RaBa (Pm3̄m) was studied in linear response in r2SCAN, where its e-ph coupling parameter λ from the r²SCAN meta-GGA equals 0.22.

CsCl-type TiRu was studied in linear response in r2SCAN, where its e-ph coupling parameter λ from the r²SCAN meta-GGA equals 0.13.

Within linear response in r2SCAN, Pt₂Si (I4/mmm) is found to have an e-ph coupling parameter λ from the r²SCAN meta-GGA of 0.26.

Within linear response in r2SCAN, HfRhGe (P6̄2m) is found to have an e-ph coupling parameter λ from the r²SCAN meta-GGA of 0.72. Experimentally, HfRhGe (P-62m) has an electron–phonon coupling constant of 0.49 (single crystal, by McMillan's formula, McMillan formula from measured Tc and Debye temperature).

Within linear response in r2SCAN, AlB2-type YB2 (P6/mmm) is found to have an e-ph coupling parameter λ from the r²SCAN meta-GGA of 0.41.